First-principles data

| Compound | Symmetry | System | Functional | Remark | Result | lab value |
|---|---|---|---|---|---|---|
| Heusler MnCo2Si | - | (110) plane strained biaxially by +1.5% | SCAN | - | magnetization M 1.2 μB per atom | unstrained MnCo2Si (L2_1 Heusler, Fm-3m): saturation moment per atom = 1.23 μB |
| c-elemental silicon | - | - | DFT (r2SCAN) | without LO-TO splitting | highest Γ-point phonon frequency 519 cm^-1 | highest zone-centre phonon = 520.4 cm⁻¹ (diamond cubic, Raman spectroscopy) |
| BaAs2O6 | P6_3/mcm, No. 193 | - | DFT (r2SCAN) | - | phonon free energy at 50 K 77 meV atom⁻¹; phonon free energy at 100 K 75 meV atom⁻¹; phonon free energy at 200 K 67 meV atom⁻¹; phonon free energy at 298 K 52 meV atom⁻¹; phonon free energy at 600 K -26 meV atom⁻¹; phonon free energy at 1000 K -184 meV atom⁻¹ | - |
| CuCrZrS4 | Cm | - | r2SCAN shifted to the HSE06 gap | - | theoretical absorption edge offset above E_g 0.32 eV; direct absorption onset at α = 10 μm⁻¹ 1.90 eV; direct contribution to the absorption coefficient at 589 nm 15 per μm; photovoltaic efficiency limit of a 0.5 μm film from direct optical transitions 22.0 % | - |
| Al0.9Sr0.1O1.45 gate dielectric on 4H-SiC | - | - | dielectric-dependent PBE0 | a learned potential made the glass | theoretical forbidden gap width of the dielectric 7.158 eV | - |
| In2SeS2 | I41md | - | r2SCAN and r2SCAN+rVV10 | signs depend on the cell's orientation | electronic contribution to the electro-optic coefficient r33 -1.82 pm/V; electronic contribution to the electro-optic coefficient r51 0.27 pm/V; electronic contribution to the electro-optic coefficient r13 0.26 pm/V | - |
| RbCeTiS4 | P2_1/m, No. 11 | - | r2SCAN+rVV10 | - | electron effective mass for density of states calculations 14 m_e; conduction band effective density of states N_c at 300 K 1.4e+21 per cm³; energy difference from the first conduction band to the next with the same spin 0.00 eV; ΔE from CBM to opposite-spin CBM 0.30 eV; m_h* (DOS) 20 m_e; hole effective density of states (Nv) at 300 K 2.2e+21 per cm³ | - |
| FeIr4Ni2Pd | Pm, No. 6 | - | DFT (LDA) | - | magnetization M 0.4 μB per atom | - |
| CaCd2 | Imma, No. 74 | - | DFT (r2SCAN) | - | average atomic basin volume of calcium from Bader analysis 16.0 Å³; average atomic basin volume of cadmium from Bader analysis 31.2 Å³ | - |
| K2U2ZrS6 | C2/m, No. 12 | - | r2SCAN+rVV10 | - | uranium site moment 2.38 Bohr magnetons; zirconium site moment 0.25 Bohr magnetons | - |
| MnIr2Co | I-4m2, No. 119 | - | TM | - | theoretical E_gap 0.0 eV | - |
| Ga2Al3As4Sb | R3m, No. 160 | - | DFT (PBEsol) | - | Debye characteristic temperature from elastic data 333.3 K | - |
| Ba2Ag2NpS5 | C2/m, No. 12 | - | r2SCAN+rVV10 | - | size of the spin moment per neptunium atom with spin-orbit interaction included 2.80 Bohr magnetons; net spin moment μ_S from a spin-orbit calculation 2.87 μB per formula unit | - |
| Na3Pm3HfS8 | R-3m | - | r2SCAN+rVV10 | - | effective mass of electrons 0.59 m_e | - |
| Ba4Hf3S10(1 0 0) surface | I4/mmm, No. 139 | Ba4Hf3S10-terminated, with Ba4Hf3S10 beneath | r2SCAN+rVV10 | - | filled surface-state position with respect to the VB maximum 0.67 eV; average surface stress (f_xx + f_yy)/2 (positive in tension) 0.9 N/m | - |
| Cs3Ag2PuCl9 | P-3m1 | - | r2SCAN+U | - | mean Bader charge on cesium atoms 0.89 e; mean Bader charge on silver atoms 0.70 e; mean Bader charge on plutonium atoms 2.16 e; mean Bader charge on chlorine atoms -0.69 e | - |
| SrCoSb2S5 | C2/c, No. 15 | - | DFT (r2SCAN) | - | V/N 23 Å^3/atom | - |
| C12H16Cl3N8Ru | C2/c, No. 15 | - | r2SCAN+rVV10 | - | mean Bader charge on ruthenium atoms 1.41 e; mean Bader charge on carbon atoms 0.63 e; mean Bader charge on nitrogen atoms -1.32 e; mean Bader charge on hydrogen atoms 0.22 e; mean Bader charge on chlorine atoms -0.64 e | - |
| Sr2Ag(PO4)2 | C2/m, No. 12 | - | hybrid DFT (HSE06) | - | largest absolute integrated magnetization in any Ag atomic sphere 0.52 Bohr magnetons | - |
| MgCd3S4 | P-43m | S vacancy | r2SCAN+rVV10 with HSE06 band edges | - | (2+/0) level relative to the valence band maximum 1.29 eV; (2+/0) level's depth below the conduction band minimum 1.41 eV | - |
| half-Heusler LuPtBi | F-43m, No. 216 | - | r2SCAN+rVV10 | - | cell parameter a 6.590 angstrom | a = 6.586 Å (295 K, powder X-ray diffraction refinement) |
| PaMnFeP2 | I-4m2, No. 119 | - | DFT (r2SCAN) | - | average atomic basin volume of protactinium from Bader analysis 18.8 Å³; average atomic basin volume of manganese from Bader analysis 10.4 Å³; average atomic basin volume of iron from Bader analysis 10.7 Å³; average atomic basin volume of phosphorus from Bader analysis 15.0 Å³ | - |
| La4CuAl3O12 | Im-3m, No. 229 | - | r2SCAN shifted to the HSE06 gap | - | long-wavelength limit of the optical refractive index n_∞ 2.17; high-frequency dielectric constant ε_∞ 4.69; refractive index at 589 nm 2.28; direct absorption onset at α = 1 μm⁻¹ 2.77 eV; theoretical absorption edge offset above E_g 0.03 eV; direct absorption onset at α = 10 μm⁻¹ 2.87 eV | - |
| NaLiGeF6 | P312, No. 149 | - | DFT (PBEsol) | - | G_VRH 18.77 GPa; Young's modulus (Voigt–Reuss–Hill average) 47.53 GPa; stiffness matrix element C11 72.88 GPa; stiffness matrix element C12 27.63 GPa; stiffness matrix element C13 18.36 GPa | - |
| Zr3RuAl3Sn2 | P-62m, No. 189 | - | hybrid DFT (HSE06) | - | theoretical E_gap 0.0 eV | - |
| La2HfFe9 | R-3m, No. 166 | - | DFT (r2SCAN) | - | La 5d PDOS at E_F (states/eV/La atom) 0.56; La 4f PDOS at E_F (states/eV/La atom) 0.10; Hf 5d PDOS at E_F (states/eV/Hf atom) 0.71; Fe 3d PDOS at E_F (states/eV/Fe atom) 0.60 | - |
| Pd5Si | C2/m, No. 12 | - | DFT (r2SCAN) | - | Pd 4d PDOS at E_F (states/eV/Pd atom) 0.40; Si 3p PDOS at E_F (states/eV/Si atom) 0.32 | - |
| C10H18O4Pb | P-1 | holes | HSE06 with spin–orbit coupling | - | Seebeck coefficient (1e+18 cm⁻³ doping, 300 K) 650 uV/K; Seebeck coefficient (1e+19 cm⁻³ doping, 300 K) 452 uV/K; Seebeck coefficient (1e+20 cm⁻³ doping, 300 K) 252 uV/K; Seebeck coefficient (1e+21 cm⁻³ doping, 300 K) 56 uV/K | - |
| C12H12CuN10O2 | P2_1/c, No. 14 | - | r2SCAN+rVV10 shifted to the HSE06 gap | - | refractive index (589 nm, 33° from c) 1.47; index of refraction along b at a wavelength of 589 nm 1.86; refractive index at 589 nm in a direction 23° from the a axis 1.92 | - |
| Ba2Cu2Se3 | R-3m | - | DFT (r2SCAN) | - | V/N 26 Å^3/atom | - |
| KAgSe | P4/nmm | neutral Ag vacancy, 24-atom cell | hybrid DFT (HSE06) | - | theoretical width of the largest electronic gap close to E_F 1.509 eV; theoretical highest occupied to lowest unoccupied eigenvalue gap 0.000 eV | - |
| Yb3Ge5 in contact with diamond(110) | - | - | r2SCAN with HSE06 band edges | this method failed its lab check | Schottky barrier to the conduction band 4.14 eV; Schottky barrier to the valence band 1.16 eV | - |